Calculated properties

Calculations on tetragonal Zr3Sr4O10 in I4/mmm (+1% uniaxial strain along [110]) with PBEsol yield a volume of 14.7 A^3/atom.
With r2SCAN, we obtain for rhombohedral Ga5As2Sb3 in R3m a volume of 26.4 A^3/atom.
Calculations on orthorhombic Ba2AsS3Br in Pnma with r2SCAN+rVV10 yield a volume of 28.5 A^3/atom.
Calculations on rhombohedral Al3Hf3C5 in R3m with r2SCAN yield a volume of 11.9 A^3/atom.
With r2SCAN, we obtain for MgSnAsSb in R3m a volume of 30.9 A^3/atom.
Calculations on orthorhombic Y2OS2 in Ibam with PBEsol yield a volume of 18.8 A^3/atom. As measured, Y2OS2 (P21/c) has a volume of 19.20 Å³/atom (293 K, diffraction).
Calculations on hexagonal Hf2S in P6_3/mmc (+2.4% biaxial strain in the (10-10) plane) with HSE12s+SOC yield a volume of 20.0 A^3/atom.
Calculations on hexagonal Ir3ZrY2 in P6_3/mmc with r2SCAN yield a volume of 19.4 A^3/atom.
Calculations on orthorhombic Au4SrSi in Cmcm with r2SCAN yield a volume of 21.6 A^3/atom.
Calculations on monoclinic RbPrC2O6 in C2/c with r2SCAN yield a volume of 14.7 A^3/atom.
Calculations on monoclinic BiAgO2 in C2/m with PBEsol yield a volume of 18.0 A^3/atom.
Calculations on monoclinic Si2Te3S in Cm with HSE06+D3 (remark: doubtful: it relaxed to a cell whose proportions differ from the given one's by over 8%) yield a volume of 35.1 A^3/atom.
Calculations on Ti3V2N4 in C2/m with SOGGA yield a volume of 9.8 A^3/atom.
With PET-MAD-S 1.6 (machine-learned potential), we obtain for monoclinic Mg4TeS3 in Cm a volume of 25.2 A^3/atom.
Calculations on tetragonal Ir2MgCa4ICl in I4/mcm with r2SCAN yield a volume of 25.6 A^3/atom.
Calculations on orthorhombic Sr2Sb2O7 in Imma (-0.8% biaxial strain in the (001) plane) with MACE-MPA-0 (machine-learned potential) yield a volume of 13.9 A^3/atom.
Calculations on Ag2InBSe4 in I-4 with AM05 yield a volume of 23.0 A^3/atom.
Calculations on cubic Cu3MoTe4 in P-43m with PBEsol yield a volume of 24.0 A^3/atom.
Calculations on tetragonal AlAuTe2 in I-42m with r2SCAN+rVV10 yield a volume of 31.1 A^3/atom.
With r2SCAN+U, we obtain for tetragonal VTiMgO4 in P4_122 a volume of 10.9 A^3/atom.
Calculations on orthorhombic NpMnPb2S5 in Cmc2_1 with r2SCAN yield a volume of 24.8 A^3/atom.
With PBEsol, we obtain for tetragonal CrPbO4 in I4_1/a a volume of 13.7 A^3/atom. As measured, CrPbO4 (P21/c) has a volume of 14.62 Å³/atom (diffraction).
Calculations on tetragonal GaRh4Y5 in P4/mmm with r2SCAN yield a volume of 20.5 A^3/atom.
With r2SCAN, we obtain for ScPtAs in F-43m a volume of 19.2 A^3/atom.